Simulation summary

SrB12H12 (strontium dodecahydro-closo-dodecaborate) (P31c), temp. 600 K
functional: r²SCAN
cubic forces at classical thermal displacements percent of harmonic: 22

α-sodium disilicate, temp. 300 K
functional: r²SCAN
frequency below which heat is carried (90%): 481 cm-1

Na5Er4Si4O16F (I-4)
functional: r2SCAN shifted to the HSE06 gap
refractive index at 589 nm (across c): 1.71
refractive index at 589 nm (along c): 1.70

CaMnO3 (calcium manganate) (Imma)
functional: r2SCAN+U
theoretical band gap: 1.29 eV
experiment: CaMnO3 (Pnma): optical gap = 1.55 eV (at room temperature, from the onset of optical conductivity)

Sr2IrBiN (P4/mmm)
functional: r2SCAN+rVV10
shear modulus: 28.8 GPa
Young's modulus: 75.8 GPa
Poisson ratio: 0.32
density: 8.00 g/cm³
hydrostatic bulk modulus: 55.3 GPa
universal anisotropy index: 6.0

amorphous Nb36W36Ta28 oxide
functional: r2SCAN+rVV10
remark: a learned potential made the glass; the cells have voids
longitudinal speed of sound: 3.44 km/s
transverse speed of sound: 1.91 km/s

RbCNS (Pbcm)
functional: LDA
volume: 20.7 Å³ per atom

Ti5Al2C3 MAX phase, Zn dopant on an Al site, 1/8 substitution
functional: r²SCAN
density of states within about 0.4 eV of the Fermi level: 0.355 states/eV per atom

TaOs2 (I41/amd)
functional: PBEsol
shear modulus: 150 GPa
Young's modulus: 391 GPa

silicon lanthanum oxynitride glass (Si0.72La0.28O0.429N0.954)
functional: r2SCAN+rVV10
remark: a learned potential made the glass; this method failed its lab check; its conductivities tend to be low
Allen-Feldman thermal conductivity (100 K): 0.341 W/(m K)
Allen-Feldman thermal conductivity (150 K): 0.509 W/(m K)
Allen-Feldman thermal conductivity (200 K): 0.637 W/(m K)
Allen-Feldman thermal conductivity (250 K): 0.733 W/(m K)
Allen-Feldman thermal conductivity (400 K): 0.901 W/(m K)
Allen-Feldman thermal conductivity (500 K): 0.959 W/(m K)

L10 MnPd (P4/mmm)
functional: PBEsol
density of states within about 0.4 eV of the Fermi level: 0.540 states/eV per atom
largest spin moment on one atom: 3.701 μB
experiment: MnPd (CuAuI type, P4/mmm): ordered moment = 4.4 μB (for Mn, 298 K, neutron diffraction)

Ti2RhIrAs2 (Pm), Sn dopant on an As site, 1b lattice site, (x, y, z) = (0.62, 0.5, 0.38), growth limit where this defect forms most easily
functional: r2SCAN with HSE06 band edges
formation energy with Fermi level at valence band top (charge 0): 0.71 eV
formation energy with Fermi level at valence band top (charge -1): 0.73 eV

PbAl2O4 (Ama2)
functional: r²SCAN
remark: signs depend on the cell's orientation
ions' part of the Pockels coefficient (r51): -3.04 pm/V
ions' part of the Pockels coefficient (r42): 1.02 pm/V
ions' part of the Pockels coefficient (r13): -1.15 pm/V
ions' part of the Pockels coefficient (r23): -1.00 pm/V
ions' part of the Pockels coefficient (r33): 1.14 pm/V

Rb2LuCuCl6 (Fm-3m)
functional: r2SCAN+rVV10
nearest neighbours (Cu–Cl): 2.50 Å
nearest neighbours (Lu–Cl): 2.56 Å
nearest neighbours (Rb–Cl): 3.58 Å

Rb2SnTe3O12 (R-3m)
functional: r2SCAN shifted to the HSE06 gap
refractive index at 589 nm (across c): 1.84
refractive index at 589 nm (along c): 1.87

CaVO2(PO4) (P21/c)
functional: r²SCAN
elastic constant (C46): -8.5 GPa

YMnInS3 (Pnma)
functional: r²SCAN
theoretical least direct gap: 1.42 eV

chalcopyrite CdSnSb2, (100) biaxial strain, ε = +2.4%
functional: r²SCAN
remark: doubtful: differences from other cells or methods may come from unequal k-meshes, smearings or other settings
lowest optical phonon at the zone centre (negative if imaginary): 36.35 cm⁻¹

LiFeGa2 (Fm-3m), double counting: fixed, bands: r2scan, kelvin: 600
functional: r2SCAN+DMFT at 600 K with a fixed double counting
magnetic ions' share of the states at the poorer edge of the gap by DMFT, taken as 0 if there is no gap or a wide band sets it: 0.00 %

Ag5BiTe4 (Pmmn)
functional: r2SCAN+rVV10
energy above hull: 41 meV/atom
cohesive energy: 2.93 eV/atom
density: 8.07 g/cm³
formation energy with spin-orbit coupling: -0.063 eV/atom

amorphous InGaZnO4, W on In's site, mean over sites
functional: HSE06
remark: this method failed its lab check; a learned potential made the glass
effective correlation energy U (charge +2): 0.70 eV

C18H8BrClF2O3 (P-1)
functional: r2SCAN+rVV10
energy of formation: -0.24 eV per atom

Ge3F8 (P21/c)
functional: r2SCAN+rVV10
rms displacement at 298 K (Ge, a): 0.118 Å
rms displacement at 298 K (Ge, b): 0.118 Å
rms displacement at 298 K (Ge, c): 0.114 Å
rms displacement at 298 K (F, a): 0.140 Å
rms displacement at 298 K (F, b): 0.128 Å
rms displacement at 298 K (F, c): 0.136 Å

Ca2SnGe3O9 (P-1)
functional: r²SCAN
shear modulus: 31 GPa
Young's modulus: 79 GPa

CsCuI2Cl6 (P-1)
functional: r2SCAN+rVV10
volume: 30.6 Å³ per atom

LaYO3 (R-3)
functional: r2SCAN+U, at the ground state's structure
estimated depth of Ce³⁺'s 5d level below the conduction band: 0.45 eV

La4Zn2N (C2/m)
functional: r²SCAN
remark: metallic, and in good metals electrons carry most of the heat
bulk over shear modulus: 2.64
longitudinal sound speed: 3.34 km/s
transverse sound speed: 1.67 km/s
mean sound speed: 1.88 km/s
Debye temperature: 188 K
minimum lattice thermal conductivity: 0.42 W/(m K)

CdInSbTe (R3m)
functional: r2SCAN+rVV10 and r2SCAN
electron Frohlich coupling: 0.093
electron polaron binding: 1.9 meV
electron polaron mass: 0.040 m_e
hole Frohlich coupling: 0.260
hole polaron binding: 5.5 meV
hole polaron mass: 0.35 m_e

LiMo4O6(PO4)4 (P-1)
functional: r2SCAN+U
energy above hull: 14 meV/atom
density: 3.51 g/cm³

Ta(110) on B-ended Ta2B(001) (CuAl2 structure)
functional: r2SCAN+rVV10
work of separation: 5.44 J/m²
work of adhesion (at most twice the metal's surface energy): 5.44 J/m²
contact angle: 26 degrees
spacing: 1.53 Å

SbScSeTe2 (R3m)
functional: r2SCAN+rVV10
remark: doubtful: it includes the strain energy of another functional's geometry
energy of formation: -0.89 eV per atom

HfMnAl (Amm2)
functional: r²SCAN
net moment: 0.33 μB per atom